Simulation summary

crystal; space group; experiment; theory; result
lithium niobite (LiNbO2); P6_3/mmc, No. 194; -; PBEsol; "wavenumber of the lowest-lying optical phonon at the Brillouin zone centre (negative if imaginary) 70.51 cm^-1; average linear thermal expansion coefficient at 300 K 11.02 ppm/°C; linear thermal expansion coefficient perpendicular to the c axis at 300 K 7.656 ppm/°C; CTE ∥ c at 300 K 17.73 ppm/°C; mode-averaged Grüneisen parameter at T = 300 K 1.585; isobaric heat capacity Cp at T = 300 K 75.32 J/(mol K)"
pyrite-type nickel diphosphide (NiP2); -; "heat capacity = 66.96 J/(mol K) (cubic pyrite type, ceramic, 303.64 K, calorimetry with 4He cooling); NiP2 (C2/c): standard entropy = 73.3 J/(mol K) (298 K)"; PET-OMAD-S (machine-learned potential); "wavenumber of the lowest-lying optical phonon at the Brillouin zone centre (negative if imaginary) 147.8 cm^-1; average linear thermal expansion coefficient at 300 K 8.621 ppm/°C; mode-averaged Grüneisen parameter at T = 300 K 1.576; isobaric heat capacity Cp at T = 300 K 63.51 J/(mol K); entropy at 298.15 K 59.94 J/(mol K)"
Ca2 Cd1 Pd2; Immm, No. 71; -; PET-OMAD-S (machine-learned potential); "wavenumber of the lowest-lying optical phonon at the Brillouin zone centre (negative if imaginary) 67.61 cm^-1; average linear thermal expansion coefficient at 300 K 13.67 ppm/°C; mode-averaged Grüneisen parameter at T = 300 K 1.403; isobaric heat capacity Cp at T = 300 K 122.70 J/(mol K); entropy at 298.15 K 201.95 J/(mol K)"
O3-NaRhO2; -; -; PBEsol; "wavenumber of the lowest-lying optical phonon at the Brillouin zone centre (negative if imaginary) 175.1 cm^-1; average linear thermal expansion coefficient at 300 K 11.12 ppm/°C; mode-averaged Grüneisen parameter at T = 300 K 1.374; isobaric heat capacity Cp at T = 300 K 78.88 J/(mol K); entropy at 298.15 K 70.96 J/(mol K)"